| compound | symmetry | system | theory | result | observed |
|---|---|---|---|---|---|
| Cl4FrTl3 | #65 | - | r2SCAN shifted to the HSE06 gap + spin-orbit coupling | direct absorption edge (α = 1 μm⁻¹) 3.44 eV; computed onset–gap separation (E_onset − E_gap) 0.08 eV; direct absorption edge (α = 10 μm⁻¹) 4.12 eV; direct optical absorption coefficient α at λ = 589 nm 0.00 per μm; ideal solar cell efficiency for a 0.5 μm thick absorber with direct absorption only 1.4 % | - |
| AsPb4Sb3Sr2 | #8 | - | PET-OMAD-S (machine-learned potential) | lowest q = 0 optical phonon frequency ν_opt (minus sign if imaginary) 24.89 cm⁻¹ | - |
| Y6FeSb2 | P-62m | - | r2SCAN+rVV10 | formation energy from the elements -0.64 eV/atom | - |
| Cs3Bi7O9Te3 | P63 | - | DFT (r2SCAN) | shear elastic modulus 9 GPa; elastic modulus 22 GPa | - |
| BaZr(BO3)2 | R-3 | Si on B's site | r2SCAN with HSE06 band edges | donor level (0/+1) above Ev 3.60 eV; donor level (0/+1) below Ec 2.46 eV; acceptor level (-1/0) above Ev 4.04 eV; acceptor level (-1/0) below Ec 2.01 eV | - |
| AlB2Rh5Zr2 | #127 | - | DFT (r2SCAN) | occupation n_2p per B atom 2.5; DOS-weighted average of E − EF over occupied B 2p states -4.82 eV | - |
| Br2Cs2I2Pb | #139 | - | r2SCAN+rVV10 | formation energy from the elements -1.50 eV/atom | - |
| N4SSr8 | #216 | - | r2SCAN+rVV10 | centroid of the Sr-projected phonon DOS 122 cm⁻¹; centroid of the N-projected phonon DOS 300 cm⁻¹; centroid of the S-projected phonon DOS 201 cm⁻¹ | - |
| WCr2Ni9 | P4/mmm | - | DFT (r2SCAN) | ρλ along the worst axis 26.0 ×10⁻¹⁶ Ω m²; current spin polarisation P 37 % | - |
| K3Mn2USe6 | C2/m | - | r2SCAN+rVV10 | U 5f-band center vs. VBM (occupied states) -1.32 eV; occupation n_4p per Se atom 4.8; Se 4p-band center vs. VBM (occupied states) -2.54 eV | - |
| Pb3Zn3WO6(PO4)2 | P321 | - | DFT (r2SCAN) | frequency of the strongest IR mode 498 cm⁻¹; intensity of the strongest IR band 2774 km/mol; combined IR intensity of all vibrational modes 18851 km/mol; highest longitudinal-optic (LO) polar mode frequency 1105 cm⁻¹ | - |
| Ga2Rh5Sb | #55 | - | DFT (r2SCAN) | electric field gradient (EFG) Vzz at gallium nuclei 6.43 ×10²¹ V/m²; EFG asymmetry parameter η at the Ga site 0.14; Ga quadrupolar coupling constant CQ (absolute value) 26.6 MHz; highest ν_NQR(Ga) 13.3 MHz; electric field gradient (EFG) Vzz at antimony nuclei 11.1 ×10²¹ V/m²; EFG asymmetry parameter η at the Sb site 0.01 | - |
| Au2CoF8 | #14 | - | r2SCAN+U | 46 component of the elastic stiffness tensor in Voigt notation 0.1 GPa | - |
| tantalum disulfide | #166 | - | r2SCAN+rVV10 | ħω_p 4.74 eV; √⟨v_F²⟩ 6.18 ×10⁵ m/s; resistivity–mean free path product (ρλ) 14.0 ×10⁻¹⁶ Ω m²; lowest free-carrier plasma energy 1.44 eV; plasma frequency along the direction where it is highest 5.72 eV; resistivity × MFP along the best axis 9.66 ×10⁻¹⁶ Ω m² | TaS2 (P63/mmc): plasma energy 2.98 eV (roughly, in the basal plane, from the integrated optical conductivity, on a single crystal) |
| HfMnO6Pt | #102 | - | hybrid DFT (HSE06) | computed minimum vertical gap between the valence and conduction bands 2.42 eV; computed energy gap including spin-orbit interaction 2.15 eV | - |
| Si0.51Y0.39Ti0.1O0.96N0.564 glass | - | - | a learned potential | density (d) 3.898 g/cc; number of atoms per unit volume 76.910 atoms/nm³; average cation CN 5.122 | - |
| B2S2Se | #109 | - | DFT (r2SCAN) | energy above the convex hull 59 meV atom⁻¹; atomisation energy per atom 4.51 eV/atom; crystal density 3.44 g/cc | - |
| MgGaAlTe3Se | P1 | holes | r2SCAN + spin-orbit coupling | thermopower at 300 K for a doping level of 1e+18 cm⁻³ 495 uV/K; thermopower at 300 K for a doping level of 1e+19 cm⁻³ 303 uV/K; thermopower at 300 K for a doping level of 1e+20 cm⁻³ 152 uV/K; thermopower at 300 K for a doping level of 1e+21 cm⁻³ 73 uV/K | - |
| GaMg | #88 | - | DFT (r2SCAN) | N_4s(EF) of Ga in states/(eV·Ga atom) 0.064; N_4p(EF) of Ga in states/(eV·Ga atom) 0.42 | - |
| BiSbS3 | Pnma | Bi vacancy, in the growth that favours it most | r2SCAN+rVV10 with HSE06 band edges | defect formation energy at the valence band maximum (q = -3) 3.76 eV | - |
| interface between TaIr and c-BN (110) | - | - | DFT (r2SCAN) | interfacial energy 3.58 J/m2 | - |
| lithium monoarsenide | #14 | - | HSE06 + spin-orbit coupling | intrinsic S at T = 900 K (DOS scattering model) 146 uV/K | - |
| Ba3EuBr8 | I4/mmm | - | r2SCAN+rVV10 shifted to the HSE06 gap | direct absorption edge (α = 1 μm⁻¹) 4.37 eV; computed onset–gap separation (E_onset − E_gap) 0.61 eV; direct absorption edge (α = 10 μm⁻¹) 7.83 eV; direct optical absorption coefficient α at λ = 589 nm 0.00 per μm; ideal solar cell efficiency for a 0.5 μm thick absorber with direct absorption only 0.0 % | - |
| BiIn2O6Sc | #146 | - | r2SCAN shifted to the HSE06 gap + spin-orbit coupling | direct absorption edge (α = 1 μm⁻¹) 3.57 eV; computed onset–gap separation (E_onset − E_gap) 0.00 eV; direct absorption edge (α = 10 μm⁻¹) 3.77 eV; direct optical absorption coefficient α at λ = 589 nm 0.00 per μm; ideal solar cell efficiency for a 0.5 μm thick absorber with direct absorption only 1.0 % | - |
| PSc3Se2 | #12 | - | DFT (r2SCAN) | N_3d(EF) of Sc in states/(eV·Sc atom) 0.84; N_3p(EF) of P in states/(eV·P atom) 0.039; N_4p(EF) of Se in states/(eV·Se atom) 0.065 | - |
| Rh2VAl | I4/mmm | - | r2SCAN + spin-orbit coupling | μ_orb of V (spins ∥ a) 0.002 μB | - |
| C3La2Ta2 | #12 | - | PET-OMat-S (machine-learned potential) | K0 120 GPa | - |
| O7Pt2Tl2 pyrochlore | - | - | DFT (r2SCAN) | effective LO phonon energy ħω_LO 30 meV | - |
| CoNiSi2Zr | #119 | - | DFT (r2SCAN) | lowest q = 0 optical phonon frequency ν_opt (minus sign if imaginary) 163.0 cm⁻¹ | - |
| GaInZr6 | #200 | - | rev-vdW-DF2 | atomic volume 21.3 Å3/atom | - |
| MoNb5W4 | #123 | - | DFT (r2SCAN) | 11 component of the elastic stiffness tensor in Voigt notation 394 GPa; 12 component of the elastic stiffness tensor in Voigt notation 163 GPa; 13 component of the elastic stiffness tensor in Voigt notation 164 GPa; 33 component of the elastic stiffness tensor in Voigt notation 390 GPa; 44 component of the elastic stiffness tensor in Voigt notation 59.7 GPa; 66 component of the elastic stiffness tensor in Voigt notation 60.0 GPa | - |
| LaNPdSi | #129 | - | DFT-PBEsol | second-order elastic constant C33 295.8 GPa; second-order elastic constant C44 72.15 GPa; Poisson's ratio (Hill) 0.311; vL (polycrystal) 5.591 km s⁻¹; transverse wave speed cT in a polycrystalline solid 2.929 km s⁻¹; Debye temperature derived from elastic moduli 384.6 K | - |